Simulation summary

VMoO5 in P4/n by r²SCAN+U -> mean atomic volume 13 Å³ per atom; vs observed: volume 13.30 Å³/atom (diffraction)
triniobium octachloride in P3m1 by r²SCAN+rVV10 -> net magnetic moment μ 0.0 Bohr magnetons per atom
SrTiO3 in P4mm by RPBE (remark: doubtful: it includes the strain energy of another functional's geometry) -> ΔE_f -2.9 eV per atom; vs observed: SrTiO3 (Pm-3m): formation enthalpy -400.9 kcal/mol (298 K)
C2 Nb1 Si1 in P6₃mc by r²SCAN -> ΔE_f 0.0 eV per atom
Al1 B3 N4 in P4̄3m, strained +3.38% in shear between [110] and [001] by PBEsol -> average nearest-neighbor distance 1.618 angstrom, shortest B nearest-neighbour distance 1.593 angstrom, longest center-to-vertex distance in the B coordination polyhedron 1.643 angstrom
InGa2AlP4 in P-42m by PBEsol -> Debye characteristic temperature from elastic data 400.2 K
magnesium selenite in R3̄ by r²SCAN+rVV10 -> density 3.87 g/cc, E_coh 4.41 eV per atom
TiSiC2 in R3m by PET-MAD-S 1.6+D3(BJ) (machine-learned potential) -> shear modulus (VRH average) 100.9 GPa, Hill-averaged Young's modulus 256.8 GPa, elastic modulus C11 373.2 GPa, elastic modulus C12 99.76 GPa, elastic modulus C13 92.63 GPa, elastic modulus C33 375.7 GPa